Calculations on MgIn2SnN4 (I-42m) with PBEsol (remark: without LO-TO splitting) yield a highest Γ-point phonon frequency of 609 1/cm. With r2SCAN+U, we obtain for Magnéli phase V5O9 (P-1) a mean on-site interatomic force constant (IFC) for V of 318 N/m and a mean on-site interatomic force constant (IFC) for O of 188 N/m. With r2SCAN+rVV10, we obtain for a cobalt disilicide (111)/CaMg2As2(0001) junction (remark: this method failed a lab check: work of separation) an ideal work of separation (W_sep) of 1.39 J/m2. Calculations on amorphous Al56Si34Ge10 oxide with r2SCAN (remark: a learned potential made the glass) yield an ε(0) of 6.622. Calculations on CsBiZnTe3 (Cmcm) with r2SCAN+rVV10 yield a Cs-projected mean phonon frequency of 53 1/cm, a Bi-projected mean phonon frequency of 70 1/cm, a Zn-projected mean phonon frequency of 124 1/cm and a Te-projected mean phonon frequency of 92 1/cm. With r2SCAN, we obtain for Ca2PdPtSn4 (Amm2) a calculated band gap of 0.0 eV. Calculations on Ba2OTe (Cmcm) with HSE06 yield a calculated Eg (direct) of 2.42 eV, a calculated energy gap including spin-orbit interaction of 2.31 eV and a calculated minimum direct band gap with spin-orbit coupling of 2.31 eV. In experiments on Ba2OTe (P4/nmm), the optical gap is 3.0 eV (approximate value). In experiments on Ba2OTe (P4/nmm), the band gap is 2.93 eV (single crystal, optical absorption edge). With r2SCAN, we obtain for K2NaPuF6 (P21/c) a mean atomic volume of 17 Å^3/atom. With PBEsol, we obtain for GePbSi3C4Sn (P1) a ΔHf of 0.4 eV atom⁻¹. Calculations on NbVMn2 (P4/mmm) with r2SCAN yield a magnitude of the V quadrupole coupling constant of 1.18 MHz, a position of the highest-frequency peak in the vanadium NQR spectrum of 0.252 MHz, a principal component of the electric field gradient at the manganese site of 0.17 ×10²¹ V/m², an EFG asymmetry parameter η at the Mn site of 0.00, a magnitude of the Mn quadrupole coupling constant of 1.36 MHz and a position of the highest-frequency peak in the manganese NQR spectrum of 0.407 MHz. Calculations on Ca2SiTe4 (Cmmm) with PBEsol yield a lattice parameter a of 9.300 Å, a lattice constant b of 12.42 Å, a cell parameter along the c axis of 4.000 Å, a mass density of 4.446 g/cm³ and an average nearest-neighbour interatomic distance of 2.856 Å. With r2SCAN+rVV10, we obtain for Al2Se3 (P3m1) (at a temperature of 600 K) a κL along a of 5.0 W/m·K, a phonon thermal conductivity along b of 5.0 W/m·K and a κ_lat (c axis) of 0.84 W/m·K. Calculations on EuZn2As2 (P-3m1) with r2SCAN yield a resistivity × MFP, worst axis of 433 ×10⁻¹⁶ Ω m² and a transport spin polarization of 70 %. With r2SCAN, we obtain for CoP (Pnma) a Co root mean square displacement (1D RMSD) at 0 K of 0.038 Å and a P root mean square displacement (1D RMSD) at 0 K of 0.043 Å. With r2SCAN, we obtain for LaIn4 (Imma) an average partial charge on lanthanum by Bader partitioning of 1.30 e and an average partial charge on indium by Bader partitioning of -0.33 e. Calculations on Nb2WCr (P4/mmm) with r2SCAN yield a magnitude of the Cr spin magnetic moment with spin-orbit coupling of 1.42 μB. With r2SCAN+rVV10, we obtain for Pm-3m ThRh3(110) on R-3 Ba2BiSbO6(11-20) (remark: this method failed a lab check: work of separation) an ideal work of separation (W_sep) of 2.06 J/m2. Calculations on Pu2Ir3Si (R-3m) with r2SCAN yield a distance between the nearest iridium and silicon atoms of 2.51 Å and a shortest Pu–Pu bond length of 2.78 Å. Calculations on Ti3NbPd2 (P4/mmm) with r2SCAN yield a density of states at the Fermi level of 1.16 per eV per atom. Calculations on a Te vacancy in CsNaTe (P4/nmm) with r2SCAN+rVV10 with HSE06 band edges (remark: further charges may be stable) yield a double donor level (1+/2+) above Ev of 1.03 eV, a double donor level (1+/2+) below Ec of 1.87 eV, a donor level (0/1+) above Ev of 2.12 eV and a donor level (0/1+) below Ec of 0.78 eV. Calculations on GaRhS3 (Pnma) (at a temperature of 600 K) with r2SCAN yield a third-order force as a percentage of the second-order force for classical thermal displacements of 21, a Γ_4ph as a percentage of Γ_total for heat-carrying phonons of 10 and a percentage contribution of tunneling to thermal conductivity of 1. With r2SCAN + spin-orbit coupling, we obtain for mobile holes (h⁺) in La6BO6N3 (Cmcm) (remark: The undoped crystal's own electrons and holes change the coefficient by 10 μV/K or more up to 10¹⁸ per cm³ at 900 K, and the second set's often at heavier doping and lower temperature too. Those values hang on the gap, and on giving electrons and holes the same relaxation time. r2SCAN usually makes a gap too narrow. HSE06 gives these bands a gap of 2.02 eV) a thermopower at 300 K for a doping level of 1e+18 cm⁻³ of 676 μV K⁻¹, a thermopower at 300 K for a doping level of 1e+19 cm⁻³ of 478 μV K⁻¹, a thermopower at 300 K for a doping level of 1e+20 cm⁻³ of 280 μV K⁻¹ and a thermopower at 300 K for a doping level of 1e+21 cm⁻³ of 74 μV K⁻¹. Calculations on MgNi3B2 (P6422) with r2SCAN + spin-orbit coupling (remark: The undoped crystal's own electrons and holes change the coefficient by 10 μV/K or more up to 10²¹ per cm³ at 300 K, up to 10²¹ at 600 K and up to 10²¹ at 900 K, and the second set's often at heavier doping and lower temperature too. Those values hang on the overlap, and on giving electrons and holes the same relaxation time. r2SCAN can close a real gap) yield an intrinsic a-axis thermopower at 300 K of 31 μV K⁻¹, an intrinsic a-axis thermopower at 600 K of 28 μV K⁻¹, an intrinsic a-axis thermopower at 900 K of 9 μV K⁻¹, an intrinsic Seebeck coefficient along the c axis at 300 K of 25 μV K⁻¹, an intrinsic Seebeck coefficient along the c axis at 600 K of 43 μV K⁻¹ and an intrinsic Seebeck coefficient along the c axis at 900 K of 50 μV K⁻¹. Calculations on Mn2HfSe6 (C2/m) with r2SCAN+rVV10 yield a stiffness coefficient c11 of 36.3 GPa, a stiffness coefficient c12 of 11.9 GPa, a stiffness coefficient c13 of 29.9 GPa, a stiffness coefficient c22 of 121 GPa, a stiffness coefficient c23 of 22.8 GPa and a stiffness coefficient c33 of 72.2 GPa.